| compound | space group | case | functional | calculated energy gap [eV] | observed |
|---|---|---|---|---|---|
| 4H-silicon carbide | - | started as P63mc | WC | 2.14 | band gap = 3.26 eV (4H polytype) |
| YCo2BeB5 | Imm2 | - | DFT (PBE) | 0.00 | - |
| beta-titanium trichloride | - | - | HSE06 hybrid DFT | 2.47 | - |
| KOCN | Ima2 | - | HSE06 hybrid DFT | 6.49 | - |
| potassium tetrabromoplatinate(II) | P4/mmm, #123 | - | PBE0 | 3.55 | - |
| wurtzite gallium nitride | P6_3mc, #186 | -1% uniaxial strain along [0001] | HSE06@PBE | 3.25 | unstrained GaN (wurtzite, P63mc): band gap = 3.42 eV |
| SrRu2P2 | I4/mmm, #139 | - | DFT-LDA | 0.00 | - |
| silver aluminium sulfide | P3m1, #156 | +1.5% uniaxial strain along [0001] | HSE06@PBE | 2.76 | unstrained AgAlS2 (chalcopyrite, I-42d): band gap = 3.13 eV |
| Sr3Be3W2O12 | Ia-3d, #230 | - | r2SCAN meta-GGA | 3.48 | - |
| Sr2ScNbO6 | Amm2, #38 | -1.5% biaxial strain in the (010) plane | revPBE | 1.47 | - |
| KNbO2 | P6_3/mmc, #194 | - | WC | 1.22 | - |
| Li2CaSiO4 | I-42m | - | DD-r²SCANH | 9.27 | - |